DFT results

WSc2O6 (001) surface (#136), terminated by Sc over 2 O | r²SCAN | Δz of surface Sc (positive away from the slab center): -0.22 Å
Ti4GeC2Sb (#187) | r²SCAN | Ti 3d partial density of states at the Fermi level per eV per Ti atom: 0.77 | Ge 4s partial density of states at the Fermi level per eV per Ge atom: 0.019 | Ge 4p partial density of states at the Fermi level per eV per Ge atom: 0.25 | C 2p partial density of states at the Fermi level per eV per C atom: 0.057 | Sb 5s partial density of states at the Fermi level per eV per Sb atom: 0.028 | Sb 5p partial density of states at the Fermi level per eV per Sb atom: 0.37
Bi2CaBa2 (#36), hole transport | HSE06 + SOC | thermoelectric power (TEP) at 300 K with doping of 1e+18 per cubic centimetre: 460 uV/K | thermoelectric power (TEP) at 300 K with doping of 1e+19 per cubic centimetre: 268 uV/K | thermoelectric power (TEP) at 300 K with doping of 1e+20 per cubic centimetre: 113 uV/K | thermoelectric power (TEP) at 300 K with doping of 1e+21 per cubic centimetre: 30 uV/K
vanadia (#43) | r²SCAN | non-SOC r2SCAN band gap: 3.19 eV; vs measured: V2O5 (Pmmn): band gap 2.34 eV
Cu2AgPS4 (#121), electron carriers | HSE06 + SOC | thermoelectric power (TEP) at 900 K with doping of 1e+18 per cubic centimetre: -644 uV/K | thermoelectric power (TEP) at 900 K with doping of 1e+19 per cubic centimetre: -450 uV/K | thermoelectric power (TEP) at 900 K with doping of 1e+20 per cubic centimetre: -277 uV/K | thermoelectric power (TEP) at 900 K with doping of 1e+21 per cubic centimetre: -144 uV/K
1T-vanadium disulfide (#164) | HSE06+D3(BJ) | wavenumber of the lowest-lying optical phonon at the Brillouin zone centre (negative if imaginary): 206.6 1/cm
magnesia (#194) | r²SCAN | m_e*: 0.44 m₀
Ti2PbO5 (#59) | r²SCAN | fixed-lattice el-ph contribution to dE_g/dT at 300 K: -0.82 meV/K | fixed-lattice el-ph contribution to ΔE_g(ZPR): -478 meV | constant-volume vibrational band-gap renormalisation at 300 K: -627 meV
GaTi6Si (#187) | TM | density of states N(E) averaged over approximately E_F ± 0.2 eV: 0.696 states/eV per atom
C15 Laves phase Ir2Ce | r²SCAN (remark: the magnetic order is undecided) | maximum on-site magnetic moment: 0.36 μ_B | saturation magnetization: 0.08 T | absolute value of the spin polarization at E_F: 4 % | FM stabilisation energy against the most favourable competing order: 3 meV per magnetic atom
Sc4NiRu2Sn (R-3m) | r²SCAN | unsigned on-site spin magnetic moment (Ni, w/ SOC): 0.56 μ_B | unsigned on-site spin magnetic moment (Ru, w/ SOC): 0.28 μ_B | net μ_spin (SOC): 0.79 μB per formula unit
BaNiGe3 (Fmm2) | LDA | calculated band gap: 0.00 eV
Ca4Zn3FeSi8O24 (P1) | r2SCAN+U | stiffness matrix element C11: 231 GPa | stiffness matrix element C12: 76.2 GPa | stiffness matrix element C13: 72.5 GPa | stiffness matrix element C22: 190 GPa | stiffness matrix element C23: 104 GPa | stiffness matrix element C33: 181 GPa
UCeH2Br4 (#187) | r2SCAN+rVV10 | closest Ce–H contact distance: 2.31 Å | closest U–H contact distance: 2.31 Å | closest U–Br contact distance: 3.02 Å | closest Ce–Br contact distance: 3.03 Å
CoTaTe2 (P21/c) | r2SCAN+rVV10 | volume per atom: 22.8 Å3/atom; vs measured: volume 22.21 Å³/atom (298 K, diffraction)
hexagonal Er(10-11)/tetragonal CdSiAs2(110) junction | r2SCAN+rVV10 | minimum distance across the interface d_min: 2.69 Å | interface dipole (ID): -1.34 eV
ordered Sr0.5Ca0.5Se (#129), Ca-on-Sr antisite, optimal growth conditions for forming the defect | r2SCAN+rVV10 with HSE06 band edges | charge-state 0 formation energy (E_F at the VB maximum): -0.02 eV
Ca2Au7Ga2 (C2/m) | r²SCAN | plasma energy: 5.17 eV | rms electron group velocity at E_F: 7.83 ×10⁵ m/s | ρ_0 × λ: 15.5 ×10⁻¹⁶ Ω m² | minimum plasma energy ħω_p: 3.70 eV | maximum plasma frequency: 5.97 eV | product of bulk resistivity and mean free path (ρ_0λ) along the optimal axis: 12.2 ×10⁻¹⁶ Ω m²
calcium fluoride (#225), Co interstitial migration, fluorite-type, charge state +1, unpaired electrons: 2 | r²SCAN | three-dimensional migration energy: 1.79 eV
NpLa3O6Cl3 (#176) | r2SCAN+U | distance to the convex hull: 0.0 meV per atom | volumetric mass density: 6.43 g/cm3
GaInTe5 (#82), temperature: 600, carriers: electrons, doping: 19 | AMSET, without screening, in r2SCAN with spin-orbit coupling | μ_e (AMSET, 600 K): 51 cm² V⁻¹ s⁻¹ | n-type Seebeck coefficient S (10¹⁹ cm⁻³, 600 K, AMSET): -379 uV/K | (S²σ)_max (n-type, T = 600 K, AMSET): 25.2 μW/(cm K²)
chromium trichloride (#12) | vdW-DF2 | site-resolved spin magnetic moment of Cr: 2.69 μ_B; vs measured: CrCl3 (R-3): ordered moment 2.86 μB (single crystal, for Cr, 5.5 K, single-crystal neutron diffraction)
CdSnSe2 (110) surface (#123), 5.8 Å thin film | GGA-PBEsol (remark: doubtful) | electron work function: 4.27 eV
Ga7Pd3 (#229) | HSE06 + SOC | thermoelectric power of the undoped crystal at 300 K: 2 uV/K | thermoelectric power of the undoped crystal at 600 K: 2 uV/K | thermoelectric power of the undoped crystal at 900 K: 4 uV/K